According to TPSS, Sr2Ti2As2OF2 [I4/mmm, #139] has a density of states within about 0.2 eV of the Fermi energy of 0.401 states/eV per atom.
According to HSE06, C8H4MnO4 [P2/c] has an ion-clamped dielectric constant of 3.06, a refr. index of 1.75, a birefringence magnitude of 0.340, an electronic zero-frequency reflectivity R(0) of 0.074 and an α_e of 16.8 Å³ per formula unit.
According to HSE06, the (11-20) surface of Pr4NS3Cl3 [P63mc] (ending in Cl (out of PrSCl) over PrS (out of PrSCl) and Pr2NSCl, from the bulk band edges) (remark: 4f levels left out) has a surface ionization energy of 6.41 eV.
At the PET-OMat-S+D3(BJ) (machine-learned potential) level, a 2D sheet of SrThBr6 [Pmma, #51] (1 monolayer) shows an energy of cleavage of 0.23 J m-2.
According to r2SCAN, SrCuAl [P4/nmm, #129] has an unscreened Drude plasma energy of 5.10 eV, a smallest principal Drude plasma energy ħω_p of 3.05 eV, a lowest plasmon energy of 11.14 eV, a −ε′/ε″ (633 nm) of 0.92, a solar absorptance of an opaque sample of 34 % and a luminous transmittance of a 10 nm thick film of 38 %.
According to r2SCAN+U, Ba4Mo3O10 [C2/m, #12] has a second-order elastic constant C11 of 266 GPa, a second-order elastic constant C12 of 81.2 GPa, a second-order elastic constant C13 of 109 GPa, a second-order elastic constant C22 of 239 GPa, a second-order elastic constant C23 of 83.8 GPa and a second-order elastic constant C33 of 270 GPa.
According to r2SCAN, Na2PtO3 [Fddd, #70] has a Pt 5d PDOS per atom integrated over occupied states of 7.7, an occupied Pt 5d band centre relative to the VBM of -3.60 eV, an O 2p PDOS per atom integrated over occupied states of 5.0 and an occupied O 2p band centre relative to the VBM of -3.28 eV.
According to r2SCAN, Zr2ZnGe2 [C2/m, #12] has a R at λ = 450 nm of 47 %, a R at λ = 550 nm of 50 %, a R at λ = 633 nm of 51 % and a R at λ = 650 nm of 51 %.
According to r2SCAN, CaY2IrO6 [P2_1/c, #14] has a ΔE_hull of 95 meV atom⁻¹, a cohesive energy of 6.24 eV per atom, a volumetric mass density of 6.66 g cm⁻³, a formation energy with SOC of -2.809 eV per atom and an E_coh (SOC) of 6.18 eV per atom.
According to optB88-vdW, Th3P4-type Nd3Te4 has an average volume per atom of 31.1 Å³ per atom. Experiment gives Nd3Te4 (I-43d) a volume of 29.95 Å³/atom (diffraction).
According to r2SCAN, V2NiCu [P4/mmm] has a net magnetization of 0.00 Bohr magnetons per atom.
At the SevenNet-l3i5 (machine-learned potential) level, Cr2InB2 [Cmmm, #65] shows an average volume per atom of 11.3 Å³ per atom.